First-principles data

According to Eliashberg theory (on r2SCAN's linear response, with PBEsol's spin-orbit correction), Ba1 Ir2 P2 [I4/mmm, No. 139] has a Sommerfeld coefficient γ in r2SCAN, with any correction for spin-orbit coupling of 9.46 mJ/(mol K²), a superconducting temperature by anisotropic Eliashberg theory in r2SCAN, with any correction for spin-orbit coupling of 2.7 K, an electron-phonon coupling λ of 0.60, a superconducting temperature by isotropic Eliashberg theory of 2.5 K, a spread of the superconducting gap over the Fermi surface in r2SCAN, with any correction for spin-orbit coupling of 40 % and a London penetration depth without defects in r2SCAN, with any correction for spin-orbit coupling of 62 nm. Measurements on it find a superconducting temperature of 2.1 K (by resistivity and magnetisation, on a polycrystal).
At the r2SCAN with the coupling to phonons level, Ca1 In1 Pd1 [P-62m, No. 189] (spin-orbit: if heavy) shows a Sommerfeld coefficient γ in r2SCAN, with any correction for spin-orbit coupling of 6.09 mJ/(mol K²).
At the Eliashberg theory (on r2SCAN's linear response, with PBEsol's spin-orbit correction) level, Hf2TiN [Immm] shows a Sommerfeld coefficient γ in r2SCAN, with any correction for spin-orbit coupling of 5.69 mJ/(mol K²), a superconducting temperature by anisotropic Eliashberg theory in r2SCAN, with any correction for spin-orbit coupling of 0.0 K, an electron-phonon coupling λ of 0.32, a superconducting temperature by isotropic Eliashberg theory of 0.0 K, a product of λ and the phonons' mean square energy in r2SCAN, with any correction for spin-orbit coupling of 271 meV² and a logarithmic mean energy of the phonons that couple in r2SCAN, with any correction for spin-orbit coupling of 19.3 meV.
According to r2SCAN with the coupling to phonons, As1 S1 Sc1 [P3m1, No. 156] (spin-orbit: if heavy) has a Sommerfeld coefficient γ in r2SCAN, with any correction for spin-orbit coupling of 2.50 mJ/(mol K²).
At the r2SCAN with the coupling to phonons level, N1 Ti3 Zn1 [Cmcm, No. 63] shows a Sommerfeld coefficient γ in r2SCAN, with any correction for spin-orbit coupling of 10.84 mJ/(mol K²).